Q: What does DFT (LDA) give for orthorhombic NdFeO₃?
A: The formation energy from the elements is -2.65 eV atom⁻¹.
Experiment gives it a formation enthalpy of -1362 kJ/mol (298.15 K).

Task: estimate the rev-vdW-DF2 result for Hf₆In₂N (P3̄m1, No. 164) (remark: doubtful: it includes the strain energy of another functional's geometry).
Answer: formation energy from the elements -0.63 eV atom⁻¹

Task: estimate the r2SCAN+rVV10 result for Mn₂TiSe₃ (Pm, No. 6).
Answer: formation energy from the elements -0.91 eV atom⁻¹

Q: What does DFT-PBEsol give for HfZrMoRh (P4mm, No. 99)?
A: The formation energy from the elements is -0.48 eV atom⁻¹.

Task: estimate the DFT-r2SCAN result for Fe₂Co₄Ga₂C (I4/mmm, No. 139).
Answer: formation energy from the elements -0.08 eV atom⁻¹

Q: What does DFT-r2SCAN give for AmCu₂ (P6/mmm, No. 191)?
A: The formation energy from the elements is -0.09 eV atom⁻¹.

Q: What does vdW-DF3-opt2 give for PtZr₂S₃Se₃ (P3m1, No. 156)?
A: The formation energy from the elements is -1.18 eV atom⁻¹.

Task: estimate the HSEsol result for CsNdO₂ (P6₃/mmc, No. 194).
Answer: formation energy from the elements -2.65 eV atom⁻¹

Q: What does DFT-r2SCAN give for Zr₂MnCu (P4/mmm, No. 123)?
A: The formation energy from the elements is -0.08 eV atom⁻¹.

Task: estimate the r2SCAN+rVV10 result for Cu(CO)(HSO₄) (P2₁/c, No. 14).
Answer: formation energy from the elements -1.06 eV atom⁻¹

Q: What does r2SCAN+D3(BJ) give for Rh₂CdMg₃ (Cmmm, No. 65)?
A: The formation energy from the elements is -0.40 eV atom⁻¹.

Task: estimate the r2SCAN+rVV10 result for TlScO₂ (Pmmn, No. 59).
Answer: formation energy from the elements -2.66 eV atom⁻¹

Q: What does r2SCAN+rVV10 give for PuB₂O₆ (C2, No. 5)?
A: The formation energy from the elements is -2.66 eV atom⁻¹.

Q: What does rMS-RPBEl give for ScPtZn (Cmcm, No. 63)?
A: The formation energy from the elements is -0.95 eV atom⁻¹.

Q: What does DFT-r2SCAN give for PtPd₅Cu₆ (Cmmm, No. 65)?
A: The formation energy from the elements is -0.13 eV atom⁻¹.

Task: estimate the MS2 result for trirutile ZnSb₂O₆.
Answer: formation energy from the elements -1.46 eV atom⁻¹

Task: estimate the DFT-r2SCAN result for Eu₃Dy₂Si₃ (P4/mbm, No. 127).
Answer: formation energy from the elements -0.63 eV atom⁻¹

Task: estimate the r2SCAN+rVV10 result for Tl₅AtBr₈ (I4̄, No. 82).
Answer: formation energy from the elements -0.72 eV atom⁻¹

Task: estimate the r2SCAN+U result for CaNiAs₂O₇ (P1̄, No. 2).
Answer: formation energy from the elements -1.83 eV atom⁻¹

Task: estimate the PET-MAD-S 1.6 (machine-learned potential) result for Zr₈Se₃S (Imm2, No. 44).
Answer: formation energy from the elements -1.07 eV atom⁻¹

Task: estimate the LAK result for Sr₄SbAsBr₂ (I4̄m2, No. 119) (remark: doubtful: it includes the strain energy of another functional's geometry).
Answer: formation energy from the elements -1.76 eV atom⁻¹

Task: estimate the DFT-r2SCAN result for La₃Ir₂In₃ (C2/m, No. 12).
Answer: formation energy from the elements -0.74 eV atom⁻¹

Q: What does DFT-r2SCAN give for CsSbSe₂ (C2/c, No. 15)?
A: The formation energy from the elements is -0.83 eV atom⁻¹.

Task: estimate the r2SCAN+rVV10 result for K3Sm2ErTe6 (C2/m).
Answer: formation energy from the elements -1.66 eV atom⁻¹